Task: estimate the r2SCAN result for Na2Ba2B10O17(OH)2 (C2).
Answer: average second-order on-site IFC of Na atoms 38 N/m, average second-order on-site IFC of Ba atoms 116 N/m, average second-order on-site IFC of H atoms 244 N/m, average second-order on-site IFC of B atoms 577 N/m and average second-order on-site IFC of O atoms 420 N/m

Q: What does r2SCAN give for DyCo3B2 (No. 191)?
A: The total magnetic moment without the 4f contribution is 0.00 μB per formula unit.

Q: What does r²SCAN+U give for VO2 (Imm2)?
A: The band gap pressure coefficient is -13.8 meV/GPa, the computed volumetric deformation potential of the energy gap is 2.51 eV, the computed volume deformation potential of the minimum direct band gap is 2.14 eV, the d ln μ/d ln V of the magnetic moment μ is 0.10 and the inverse volume compressibility is 183 GPa.
When VO2 (monoclinic M1, P21/c) is measured, the bulk modulus is 213 GPa (300 K, high-pressure powder XRD).

Task: estimate the a fit to the RPA's screening (on r²SCAN's bands) result for spinel CuIn<sub>5</sub>S<sub>8</sub>.
Answer: range-separation parameter μ 1.27 Å⁻¹

Q: What does r²SCAN+rVV10 give for ZrP2Se6 (P42/m)?
A: The V<sub>zz</sub>(Zr) is 7.26 ×10²¹ V/m², the quadrupole asymmetry parameter for zirconium is 0.00, the unsigned quadrupole coupling constant (QCC) of Zr is 30.9 MHz, the highest NQR transition frequency for Zr is 9.27 MHz, the V<sub>zz</sub>(P) is 1.15 ×10²¹ V/m² and the quadrupole asymmetry parameter for phosphorus is 0.24.

Q: What does r²SCAN with HSE06 band edges give for N on O's site in Zr3GeO8 (I-42m) (site 8i at 0.21 0.21 0.41) (remark: further charges may be stable)?
A: The 300 K emission peak width (FWHM) for capture of a CBM electron by the 0 charge state is 0.71 eV.

Q: What does r²SCAN+rVV10 with HSE06 band edges give for an Al atom occupying a Si lattice site in SiSeS (P2<sub>1</sub>/c)?
A: The 300 K emission peak width (FWHM) for capture of a CBM electron by the 0 charge state is 0.46 eV.

Q: What does r2SCAN give for Dy<sub>2</sub>Ru<sub>2</sub>Sn (11-1) (C2/c)?
A: The r2SCAN molecular adsorption energy of N<sub>2</sub> is -1.80 eV.

Task: estimate the r2SCAN result for Tl2Sr2O5 (Cmc21).
Answer: B<sub>0</sub> 90 GPa

Task: estimate the vdW-DF result for CuSn<sub>3</sub>O<sub>4</sub> (P4mm) (-2% biaxial strain in the (001) plane).
Answer: average DOS within approximately ±0.4 eV of the Fermi level 0.183 states/eV per atom

Q: What does HSE06 give for RbC<sub>6</sub>O<sub>2</sub>Br<sub>4</sub> (P2<sub>1</sub>2<sub>1</sub>2<sub>1</sub>)?
A: The max abs(m) in O atomic spheres is 0.13 μB.

Q: What does HSE06 give for CdGa2S3Se (P1) (remark: without LO-TO splitting)?
A: The highest phonon wavenumber at q = 0 (without LO–TO splitting) is 356 cm⁻¹.

Task: estimate the r²SCAN+rVV10 result for TlAg2PtBr8 (P-1).
Answer: density of states at the Fermi level 0.24 per eV per atom

Task: estimate the r2SCAN result for Ba<sub>3</sub>Pt<sub>7</sub>Au<sub>2</sub> (R-3m).
Answer: orbital-resolved DOS at E<sub>F</sub> for Ba 5d (eV⁻¹ per Ba atom) 0.18, orbital-resolved DOS at E<sub>F</sub> for Pt 5d (eV⁻¹ per Pt atom) 0.60 and orbital-resolved DOS at E<sub>F</sub> for Au 5d (eV⁻¹ per Au atom) 0.13

Task: estimate the r2SCAN result for Rh<sub>6</sub>In<sub>3</sub>Sn<sub>2</sub>B<sub>2</sub> (P-62m).
Answer: mean Bader effective charge Q<sub>B</sub> of Rh -0.56 e, mean Bader effective charge Q<sub>B</sub> of In 0.68 e, mean Bader effective charge Q<sub>B</sub> of Sn 0.56 e and mean Bader effective charge Q<sub>B</sub> of B 0.08 e

Q: What does r2SCAN give for Li<sub>3</sub>Pa<sub>3</sub>ZrSe<sub>8</sub> (R-3m)?
A: The orbital-resolved DOS at E<sub>F</sub> for Pa 6d (eV⁻¹ per Pa atom) is 0.60, the orbital-resolved DOS at E<sub>F</sub> for Pa 5f (eV⁻¹ per Pa atom) is 1.34, the orbital-resolved DOS at E<sub>F</sub> for Zr 4d (eV⁻¹ per Zr atom) is 0.83 and the orbital-resolved DOS at E<sub>F</sub> for Se 4p (eV⁻¹ per Se atom) is 0.058.

Q: What does r2SCAN give for MnFe5 (Cmmm)?
A: The B<sub>0</sub> is 149 GPa.

Task: estimate the r2SCAN result for Tb<sub>3</sub>SbO<sub>7</sub> (Cmcm) (remark: 4f levels left out).
Answer: band gap pressure coefficient 30.5 meV/GPa, computed volumetric deformation potential of the energy gap -5.28 eV, computed volume deformation potential of the minimum direct band gap -5.69 eV and inverse volume compressibility 173 GPa

Q: What does r²SCAN+D4 give for cadmium phosphinate (C2/c)?
A: The static relative permittivity is 6.

Task: estimate the r²SCAN + spin-orbit coupling result for electrons as charge carriers in CaPd<sub>3</sub>O<sub>4</sub> (Pm-3n) (remark: The undoped crystal's own electrons and holes change the coefficient by 10 μV/K or more up to 10²⁰ per cm³ at 300 K, up to 10²¹ at 600 K and up to 10²¹ at 900 K, and the second set's often at heavier doping and lower temperature too. Those values, of which some even have their sign reversed, hang on the overlap, and on giving electrons and holes the same relaxation time. r2SCAN can close a real gap).
Answer: Seebeck coefficient at room temperature and a carrier concentration of 1e+18 cm⁻³ -10 μV K⁻¹, Seebeck coefficient at room temperature and a carrier concentration of 1e+19 cm⁻³ -12 μV K⁻¹, Seebeck coefficient at room temperature and a carrier concentration of 1e+20 cm⁻³ -33 μV K⁻¹ and Seebeck coefficient at room temperature and a carrier concentration of 1e+21 cm⁻³ -53 μV K⁻¹

Q: What does r2SCAN give for La9InSn2 (P4/mmm)?
A: The mean Bader effective charge Q<sub>B</sub> of La is 0.61 e, the mean Bader effective charge Q<sub>B</sub> of In is -1.76 e and the mean Bader effective charge Q<sub>B</sub> of Sn is -1.85 e.

Q: What does r2SCAN give for FePt9In2 (P4/mmm)?
A: The In 5p electron count per atom (filled states) is 2.1 and the barycentre of the filled part of the In 5p band referenced to the Fermi energy is -4.75 eV.

Q: What does r²SCAN+rVV10 give for tetragonal LaOBr(001) with a cubic Al(100) overlayer?
A: The shortest interatomic distance across the interface is 3.46 Å and the dipole-induced potential shift at the interface is 0.169 eV.

Q: What does r2SCAN give for BaMg<sub>5</sub>Al<sub>2</sub> (Immm)?
A: The V<sub>zz</sub>(Ba) is 6.59 ×10²¹ V/m², the quadrupole asymmetry parameter for barium is 0.16, the unsigned quadrupole coupling constant (QCC) of Ba is 37.6 MHz, the highest NQR transition frequency for Ba is 18.9 MHz, the V<sub>zz</sub>(Al) is 0.08 ×10²¹ V/m² and the quadrupole asymmetry parameter for aluminum is 0.53.

Task: estimate the r²SCAN+rVV10 result for rhombohedral RbSmSe<sub>2</sub>(11-20) with an orthorhombic PtSi(011) overlayer.
Answer: shortest interatomic distance across the interface 2.29 Å and dipole-induced potential shift at the interface 1.76 eV

Q: What does r²SCAN + spin-orbit coupling give for electrons as charge carriers in Cd<sub>2</sub>ZnO<sub>3</sub> (Imm2) (remark: The undoped crystal's own electrons and holes change the coefficient by 10 μV/K or more up to 10¹⁸ per cm³ at 600 K and up to 10¹⁹ at 900 K, and the second set's often at heavier doping and lower temperature too. Those values hang on the gap, and on giving electrons and holes the same relaxation time. r2SCAN usually makes a gap too narrow. HSE06 gives these bands a gap of 1.25 eV)?
A: The Seebeck coefficient at 600 K and a carrier concentration of 1e+18 cm⁻³ is -151 μV K⁻¹, the Seebeck coefficient at 600 K and a carrier concentration of 1e+19 cm⁻³ is -119 μV K⁻¹ and the Seebeck coefficient at 600 K and a carrier concentration of 1e+20 cm⁻³ is -50 μV K⁻¹.

Q: What does r²SCAN+U give for Li2NiP4O12 (Cc)?
A: The Ni atomic magnetic moment μ(Ni) is 1.74 μB.

Q: What does r2SCAN give for Mg<sub>3</sub>Pd<sub>12</sub>Bi (P4/mmm)?
A: The ħω_p (intraband, unscreened) is 3.63 eV, the minimum principal-axis bare plasma energy ħω_p,min is 3.39 eV, the localised surface plasmon Q factor (−ε<sub>1</sub>/ε<sub>2</sub>) for 633 nm light is 0.24, the absorptance averaged over the solar spectrum in the opaque limit is 35 %, the daylight transmission at 10 nm thickness is 21 % and the hyperbolic window width is 0.00 eV.

Q: What does r2SCAN give for Ti3Pd4In (Pmma)?
A: The enthalpy of formation is -0.5 eV/atom.

Q: What does HSE06 give for β-manganese(IV) oxide (P4<sub>2</sub>/mnm)?
A: The enthalpy of formation is -1.6 eV/atom.
Measurements on MnO2 (P42/mnm) find a formation enthalpy of -124.2 kcal/mol, or -1.795 eV/atom (pyrolusite, 298 K).

Q: What does r²SCAN+SOC give for the (100) surface of NbSiSb (P4/nmm) (7.3 Å film)?
A: The computed E<sub>g</sub> is 0.0 eV.

Q: What does r2SCAN give for trisilver arsenate (C2/c)?
A: The C<sub>46</sub> is 5.8 GPa.